{"compound": "Li2 O4 U1", "space_group": "Pnma", "system": "negative charge carriers (e⁻)", "method": "r²SCAN + spin-orbit coupling", "remark": "The undoped crystal's own electrons and holes change the coefficient by 10 μV/K or more up to 10¹⁸ per cm³ at 900 K, and the second set's often at heavier doping and lower temperature too. Those values hang on the gap, and on giving electrons and holes the same relaxation time. r2SCAN usually makes a gap too narrow; The electrons are so heavy that they may hop rather than move in bands, which the calculation assumes", "maximum PF/τ at room temperature [×10¹⁰ W/(m K² s)]": 5.3, "maximum PF/τ at 600 K [×10¹⁰ W/(m K² s)]": 3.1, "maximum PF/τ at 900 K [×10¹⁰ W/(m K² s)]": 2.3}
{"compound": "elpasolite Cs2NaYbCl6", "system": "+2.4% biaxial strain parallel to (001)", "method": "r2SCAN", "remark": "4f levels left out", "theoretical min. direct gap [eV]": 5.969}
{"compound": "layered perovskite Sr2TiO4", "system": "Ti-on-Sr antisite", "method": "HSE06", "remark": "further charges may be stable", "(+/2+) charge transition level above the VBM [eV]": 3.50, "(+/2+) charge transition level below the CBM [eV]": 0.01}
{"compound": "Ti5Si4(100) (P41212)/InGaO3(10-10) (P63/mmc)", "method": "r²SCAN+rVV10", "shortest nearest-neighbour distance across the interface [Å]": 1.88, "interfacial dipole [eV]": -0.40}
{"compound": "Te1 Zn1", "space_group": "P-3m1", "experimental value": "Te1 Zn1 (F-43m): electronic permittivity = 7.28; Te1 Zn1 (cubic, F-43m): refractive index = 2.719 (at 2000 nm)", "method": "r²SCAN shifted to the HSE06 gap + spin-orbit coupling", "long-wavelength index of refraction": 2.75, "electronic dielectric constant": 7.57, "RI at 589 nm": 3.04, "long-wavelength refractive-index anisotropy": 0.098, "Δn(589 nm)": 0.206, "optical absorption edge at 1 μm⁻¹ (direct transitions only) [eV]": 2.39}
{"compound": "kesterite Ag2ZnSnTe4", "method": "HSE06", "enthalpy of formation [eV per atom]": -0.3}
{"compound": "Ag1 Ba6 In3", "space_group": "P21/m", "method": "r2SCAN", "DOS(E_F) [per eV per atom]": 0.65}
{"compound": "KHoTe4", "space_group": "P4/nbm", "method": "r²SCAN+rVV10", "B_0 [GPa]": 32}
{"compound": "Cl8 Cu2 Sn3", "space_group": "C2/m", "system": "Mössbauer hyperfine parameters of 119Sn", "method": "r²SCAN+rVV10", "average isomer shift relative to CaSnO3 or SnO2 [mm/s]": 4.37}
{"compound": "Ca2 P2 Pt5", "space_group": "P4/mmm", "method": "r2SCAN", "lightness in the CIE L*a*b* color space": 84, "a* coordinate in CIELAB color space": -3, "CIE b*": 10, "CIELAB chroma": 10}
{"compound": "Ba3 Cl2 O5 Re1", "space_group": "Cmcm", "method": "r2SCAN", "mean atoms-in-molecules (AIM) charge on Ba [e]": 1.61, "mean atoms-in-molecules (AIM) charge on Re [e]": 2.70, "mean atoms-in-molecules (AIM) charge on O [e]": -1.18, "mean atoms-in-molecules (AIM) charge on Cl [e]": -0.83}
{"compound": "Cr1 La4 O1 Se6", "space_group": "Pmn21", "method": "r2SCAN", "m_e*[001] [m_0]": 2.5, "electron m* (∥ a) [m_0]": 12, "conduction-band effective mass along b [m_0]": 38}
{"compound": "Rb2VIBr5", "space_group": "Imm2", "method": "r²SCAN+U+rVV10", "mean local plus induced spin moment per V atom [μ_B]": 1}
{"compound": "Si2S3Se", "space_group": "P1", "system": "Cm order", "method": "rev-vdW-DF2", "mean atomic volume [Å3/atom]": 25}
{"compound": "glassy O66.67Ti33.33", "system": "Mn dopant on a Ti site, mean over sites, Fermi level at the valence band's top, against δ-Mn and ω-Ti", "method": "r2SCAN", "remark": "the same calculation in HSE06 failed its lab check; a learned potential made the glass", "defect formation energy E_f in the +1 charge state [eV]": 3.68, "defect formation energy E_f in the 0 charge state [eV]": 4.35, "defect formation energy E_f in the -1 charge state [eV]": 6.21, "defect formation energy E_f in the -2 charge state [eV]": 8.71}
{"compound": "PdF2-type MgF2", "method": "r2SCAN", "max. polar LO freq. [cm-1]": 608}